Computed values

rhombohedral Zr2PTe2 [#166] / r2SCAN+rVV10 (remark: metallic, and in good metals electrons carry most of the heat) / Pugh ratio (K/G) 1.49 / vl 3.71 km s⁻¹ / transverse sound velocity 2.21 km s⁻¹ / average elastic wave velocity vm 2.44 km s⁻¹ / Debye temperature θD 248 K / κ_min 0.53 W m-1 K-1 [lab value: Debye temperature = 250 K (single crystal, calorimetric, T^3 term of heat capacity)]
Ni3Sn4 contact to AlN(000-1) / r2SCAN with HSE06 band edges (remark: this method failed its lab check) / electron injection barrier 3.06 eV / hole injection barrier 2.55 eV
MgBeInAsTe2 [P63mc] / r2SCAN+rVV10 / shear modulus of elasticity 24 GPa / Young's modulus of elasticity 62 GPa
L10 FeNi, under an applied pressure of 4 GPa / DFT-PBEsol (remark: without LO-TO splitting) / maximum zone-center phonon frequency (no LO-TO splitting) 311 cm⁻¹
Sc6HfNb5O24 [P-1] / DFT (r2SCAN) / density 5.06 g/cm^3 / energy relative to competing phases 44 meV per atom
benitoite-type BaSnSi3O9, O-site N, 6k site at (0.42, 0.28, 0.25) / r2SCAN with HSE06 band edges (remark: further charges may be stable) / unpaired electron count at charge 0 1 / unpaired electron count at charge -1 0.00
Mg12Ga6Al [R-3] / DFT (r2SCAN) / closest Mg–Ga contact distance 2.89 Å / closest Mg–Al contact distance 3.06 Å
tetragonal K2AlBr5 [#107] / r2SCAN+rVV10 / electron eff. mass (ab plane) 0.45 m_e / conduction-band effective mass along c 0.62 m_e
triclinic Ac2AgPuO8 [#2] / DFT (r2SCAN) / local magnetic moment on Pu 1.01 μB
monoclinic BaCr2Nb2O11 [#5] / r2SCAN+U / shear modulus of elasticity 33.1 GPa / Young's modulus of elasticity 79.2 GPa / Poisson's ratio σ 0.20 / density 4.06 g/cm^3 / inverse volume compressibility 42.4 GPa / elastic anisotropy index Aᵁ 0.16
NH4Ga(NH3)F4 [C2/m], holes / r2SCAN+SOC / peak thermoelectric power factor per relaxation time at 300 K 16 ×10¹⁰ W/(m K² s) / peak thermoelectric power factor per relaxation time at 600 K 20 ×10¹⁰ W/(m K² s) / peak thermoelectric power factor per relaxation time at 900 K 21 ×10¹⁰ W/(m K² s)
tetragonal SrSc2Pt3 [#123] / DFT (r2SCAN) / density of states at the Fermi level with spin-orbit coupling 0.56 per eV per atom
monoclinic AgZnF5 [#15] / DFT (r2SCAN) / energy above the hull (EAH) 77 meV per atom / cohesive energy of the solid 2.96 eV atom⁻¹ / density 4.41 g/cm^3
trigonal Bi4SnTe7 [#164] / hybrid DFT (HSE06) / calculated energy band gap 0.8 eV
MgZn11Ga [C2/m] / DFT (r2SCAN) / hyperbolic window width 0.00 eV / absorptive part ε2 of the interband dielectric function averaged from 800 to 2500 nm 101
monoclinic LuBiO4 [#15], T/K = 600 / DFT (r2SCAN) / κL ∥ a (within one 100 nm grain) 2.2 W m-1 K-1 / intragranular κ_lat along the b axis (grain size 100 nm) 1.5 W m-1 K-1 / κL along c in a single 100 nm grain 2.1 W m-1 K-1